orthorhombic Pt3 Se8 Ta2 (Pbam), Pt vacancy, site 2a at 0 0 0 | r²SCAN with HSE06 band edges (remark: further charges may be stable) | (-/2-) defect level above the top of the valence band: 0.93 eV | (-/2-) defect level below the bottom of the conduction band: 0.24 eV
monoclinic Cu1 Hg1 In1 Te3 (Cm) | GW (G₀W₀@HSE06) | VBM quasiparticle weight Z: 0.75 | quasiparticle renormalization factor Z at the CBM: 0.78
Cr3B7O13Cl (F-43c) | r²SCAN+U | energy above hull (E_hull): 0.0 meV per atom | ρ: 3.55 g cm⁻³
AlNO glass (atomic ratio Al:N:O = 42.9:14.3:42.9), C substitutional on O, mean over sites | DFT-HSE06 (remark: this method missed its lab check in oxides; a learned potential made the glass; often inside a band) | vertical level position in the gap measured from EV, charge change +1 to +2: 0.03 eV | vertical transition level (+1 → +2), depth below the conduction band minimum: 4.54 eV | vertical level position in the gap measured from EV, charge change -1 to -2: 4.56 eV | vertical transition level (-1 → -2), depth below the conduction band minimum: 0.01 eV
trigonal Al2 Ga2 Mg1 Sr1 (P-3m1) | DFT-r2SCAN | bandwidth of hyperbolic dispersion: 0.00 eV | mean interband ε″ (800–2500 nm): 23
monoclinic Cu2SiS3 | GLLB-SC | calculated direct band gap: 2.904 eV [expt.: band gap 2.56 eV (powder)]
rutile SnO2 (P42/mnm), F on O's site next to Ta on Sn's site | DFT-HSE06 | total magnetization for charge state q = +2: 0 μ_B
orthorhombic Au1 Nb1 Rh2 (Pmmn) | DFT-r2SCAN | mean Bader basin volume V_Bader of Nb: 12.5 Å3 | mean Bader basin volume V_Bader of Rh: 15.7 Å3 | mean Bader basin volume V_Bader of Au: 17.6 Å3
BiInSe2 (C2/m) | DFT-HSE06 | calculated band gap Eg: 0.0 eV
LaNiSb (P-6m2) | DFT-r2SCAN | unscreened plasma frequency: 2.35 eV | root-mean-square Fermi velocity: 2.93 ×10⁵ m/s | ρ0λ product: 31.6 ×10⁻¹⁶ Ω m² | smallest principal plasma frequency: 2.03 eV | highest plasma frequency ωp in any direction: 2.50 eV | ρλ along the most favorable axis: 26.7 ×10⁻¹⁶ Ω m²
tetragonal Mg1 Pb1 S1 Se1 (P-4m2) | evGW0@r²SCAN | calculated band gap Eg: 1.8 eV
BaMnN2 (Cmce) | DFT-r2SCAN | mean atomic volume: 16 Å³ per atom
trigonal Cs1 I6 Pu1 Sn1 (P312) | DFT-HSE06 | calculated band gap Eg: 2.4 eV
orthorhombic Ca1 Ir1 O8 Zr2 (Cmmm) | DFT-r2SCAN | elastic stiffness C11: 389 GPa | elastic stiffness C12: 31.0 GPa | elastic stiffness C13: 148 GPa | elastic stiffness C22: 353 GPa | elastic stiffness C23: 109 GPa | elastic stiffness C33: 363 GPa
tetragonal Al3 Ni2 Ti1 (P4/mmm) | DFT-r2SCAN | DOS near EF (about ±0.2 eV): 0.518 states/eV per atom
cubic Ag1 Cu4 Pd1 (F-43m) | DFT (LDA) | DOS near EF (about ±0.2 eV): 0.390 states/eV per atom
Pnma SnSe(100) with a P4_2/mnm MgF2(100) overlayer | r²SCAN+rVV10 with HSE06 band edges | ΔEv (MgF2 relative to SnSe): -6.94 eV | ΔEc (MgF2 relative to SnSe): 1.71 eV
trigonal Ge4 Si7 Sn1 (P3m1) | PET-OMat-S (machine-learned potential) | minimum optical phonon frequency ω_min at the Γ point (imaginary modes negative): 38.61 cm^-1
BaGa2Te4 (P4/nbm) | DFT-PBEsol | minimum optical phonon frequency ω_min at the Γ point (imaginary modes negative): 27.61 cm^-1 | lattice thermal conductivity at 300 K, averaged over x, y and z: 1.415 W/m·K | κL (⊥ c, 300 K): 1.079 W/m·K | κph ∥ c at 300 K: 2.087 W/m·K | κl,avg (300 K, no isotope scattering): 1.431 W/m·K
trigonal Bi1 In2 Sn2 (P-3m1) | r²SCAN+rVV10 | Fermi-level density of states: 0.52 per eV per atom
cubic Hf1 In1 Ni1 Rh1 (F-43m) | DFT-r2SCAN | shear modulus μ: 56.0 GPa | E-modulus: 152 GPa | Poisson ratio: 0.35 | ρ: 11.8 g cm⁻³ | bulk modulus of elasticity: 173 GPa | AU: 1.2
rhombohedral Mg1 N5 Ta2 Ti2 (R-3m) | r²SCAN, from the optical spectrum | plasma frequency of the conduction electrons: 2.49 eV
Hf3TiN4 (R-3m) | r²SCAN+DMFT at 600 K with no U on the anions, paramagnetic | DMFT energy of the lowest plasmon for the most conductive or the average polarisation: 3.38 eV
YbPdInGa (Pnma), (001) surface | RPBE | DFT-RPBE adsorption energy E_ads of H: -0.10 eV
In4BP5 (I-4m2) | DFT-r2SCAN | calculated band gap Eg: 0.5 eV
Sc2Pd2Zn (Immm) | DFT-r2SCAN | principal component of the electric field gradient at the scandium site: -1.48 ×10²¹ V/m² | asymmetry parameter of the electric field gradient at Sc: 0.81 | absolute value of eQV_zz/h at the scandium nucleus: 7.90 MHz | position of the highest-frequency peak in the scandium NQR spectrum: 1.57 MHz | principal component of the electric field gradient at the palladium site: 14.4 ×10²¹ V/m² | asymmetry parameter of the electric field gradient at Pd: 0.37
monoclinic Br4 Cu1 Hg1 Tl1 (P2_1/m) | r²SCAN+rVV10 | mean Bader basin volume V_Bader of Tl: 32.3 Å3 | mean Bader basin volume V_Bader of Cu: 12.7 Å3 | mean Bader basin volume V_Bader of Hg: 22.6 Å3 | mean Bader basin volume V_Bader of Br: 32.3 Å3
monoclinic Ca2 Li4 Mg1 N6 Si2 (C2/m) | DFT-HSE06 | electronic dielectric constant: 4.29 | optical refractive index: 2.07 | double refraction: 0.063 | below-gap reflectance: 0.122 | electronic polarizability αe: 20.0 Å³ per formula unit
monoclinic Hf1 Se1 Te1 (Pm), two-dimensional crystal, 2 layers | rVV10 | DOS near EF (about ±0.2 eV): 0.138 states/eV per atom
orthorhombic Hg1 Mg2 (Pnma) | DFT-r2SCAN | bare intraband plasma frequency ħω_p: 6.40 eV | minimum principal-axis bare plasma energy ħω_p,min: 6.24 eV | first (lowest) plasmon energy: 9.94 eV | plasmonic quality factor −ε1/ε2 at 633 nm: 0.93 | total solar absorptance of an opaque surface: 21 % | visible transmittance T_vis at a film thickness of 10 nm: 16 %
LiTaN2 (C2/c) | DFT-r2SCAN | Ta–N nearest-neighbor distance: 2.06 Å | Li–N nearest-neighbor distance: 2.11 Å
triclinic C8H8BrN3O2S (P-1) | r²SCAN+rVV10 | H–O nearest-neighbor distance: 0.99 Å | H–N nearest-neighbor distance: 1.01 Å | C–H nearest-neighbor distance: 1.08 Å | C–O nearest-neighbor distance: 1.23 Å | C–N nearest-neighbor distance: 1.33 Å | shortest C–C bond length: 1.38 Å